Simulation summary

r2SCAN+U gives Sr3FeSn2O9 [P-3m1, #164] (remark: has imaginary modes; without LO-TO splitting) a highest optical phonon frequency at Γ of 823 cm^-1.
r²SCAN predicts that Ba2TlPCl2 [P-6m2] (-1.5% uniaxial strain along [1-100]) (remark: without LO-TO splitting) has a highest optical phonon frequency at Γ of 252 cm^-1.
r2SCAN+rVV10 predicts that ZnIn2SnSb4 [I-42m, #121] (remark: without LO-TO splitting) has a highest optical phonon frequency at Γ of 192 cm^-1.
r2SCAN+rVV10 gives Tl6SBr4 [P4/mnc, #128] (remark: without LO-TO splitting) a highest optical phonon frequency at Γ of 187 cm^-1.
PET-OMat-S (machine-learned potential) gives CuHg2InSe4 [I-42m, #121] (remark: without LO-TO splitting) a highest optical phonon frequency at Γ of 184 cm^-1.
PET-MAD-S 1.6 (machine-learned potential) gives Ta3InB [Pm-3m] (remark: without LO-TO splitting) a highest optical phonon frequency at Γ of 708 cm^-1.
r2SCAN+U predicts that MgNi2O4 [I4_1/amd, #141] (remark: without LO-TO splitting) has a highest optical phonon frequency at Γ of 679 cm^-1.
PBEsol predicts that NbAu [P4/nmm] (remark: without LO-TO splitting) has a highest optical phonon frequency at Γ of 237 cm^-1.
PBEsol gives MgSn4S5 [I4/m, #87] (remark: without LO-TO splitting) a highest optical phonon frequency at Γ of 254 cm^-1.
r²SCAN predicts that SrMg2S3 [P-3m1, #164] (remark: without LO-TO splitting) has a highest optical phonon frequency at Γ of 360 cm^-1.
r²SCAN gives BaGeB2Se6 [P1, #1] (remark: without LO-TO splitting) a highest optical phonon frequency at Γ of 622 cm^-1.
PBEsol gives In2ScAl2N5 [R3m] (on the lattice of In2GaAl2N5) (remark: without LO-TO splitting) a highest optical phonon frequency at Γ of 832 cm^-1.
rVV10 gives CO2 [Pbcn, #60] (external pressure of 2 GPa) (remark: without LO-TO splitting) a highest optical phonon frequency at Γ of 2317 cm^-1. Experimentally, CO2 (alpha-CO2 (cubic), Pa-3) has a highest zone-centre phonon of 2344 cm⁻¹ (film, 65 K, infrared transmission spectroscopy).
r²SCAN gives Lu4SnC2Sb [P-6m2, #187] (remark: without LO-TO splitting) a highest optical phonon frequency at Γ of 509 cm^-1.
r2SCAN+U gives Cu2V6O15 [P-1, #2] (remark: has imaginary modes; without LO-TO splitting) a highest optical phonon frequency at Γ of 995 cm^-1.
r²SCAN gives Ag2SeS3 [Cc, #9] (remark: without LO-TO splitting) a highest optical phonon frequency at Γ of 388 cm^-1.
HSE06 predicts that YZrPt [P4/nmm, #129] (remark: without LO-TO splitting) has a highest optical phonon frequency at Γ of 236 cm^-1.
HSEsol gives Nb2Pd [P4/nmm] (remark: without LO-TO splitting) a highest optical phonon frequency at Γ of 253 cm^-1.
PBEsol predicts that Ba4N2FBr [R-3m, #166] (remark: without LO-TO splitting) has a highest optical phonon frequency at Γ of 416 cm^-1.
MACE-MPA-0 (machine-learned potential) gives IrPdCuAl [F-43m, #216] (uniaxially strained by -1% along [110]) (remark: without LO-TO splitting) a highest optical phonon frequency at Γ of 265 cm^-1.
PBEsol gives V3NP [I4/mcm] (remark: without LO-TO splitting) a highest optical phonon frequency at Γ of 705 cm^-1.
PBEsol predicts that YFe2Si2 [I4/mmm, #139] (remark: without LO-TO splitting) has a highest optical phonon frequency at Γ of 432 cm^-1.
r2SCAN+U gives CaZn2MnF8 [I-4, #82] (remark: without LO-TO splitting) a highest optical phonon frequency at Γ of 484 cm^-1.
MEAM (force field) predicts that PtNi5 [P-6m2, #187] (biaxial ε_∥ = +0.75%, (0001) plane) (remark: without LO-TO splitting) has a highest optical phonon frequency at Γ of 293 cm^-1.
PBEsol predicts that In5N3P2 [R-3m, #166] (remark: without LO-TO splitting) has a highest optical phonon frequency at Γ of 425 cm^-1.
PBEsol gives InSnI2Br [Cm] (remark: without LO-TO splitting) a highest optical phonon frequency at Γ of 151 cm^-1.
r²SCAN gives Rb2AuCl [R-3m] (remark: without LO-TO splitting) a highest optical phonon frequency at Γ of 120 cm^-1.
PBEsol gives Ti2N [R-3m, #166] (remark: without LO-TO splitting) a highest optical phonon frequency at Γ of 636 cm^-1.
PBEsol predicts that La2Ta2O5Se2 [I4/mmm] (remark: without LO-TO splitting) has a highest optical phonon frequency at Γ of 743 cm^-1.
Stillinger-Weber (force field) gives HgZn2S2Te [P3m1] (remark: without LO-TO splitting) a highest optical phonon frequency at Γ of 442 cm^-1.
r2SCAN+rVV10 predicts that K2PdBrCl3 [Amm2, #38] (remark: without LO-TO splitting) has a highest optical phonon frequency at Γ of 325 cm^-1.
PET-MAD-S 1.6+D3(BJ) (machine-learned potential) predicts that PbSi4C5 [I-4m2, #119] (remark: without LO-TO splitting) has a highest optical phonon frequency at Γ of 861 cm^-1.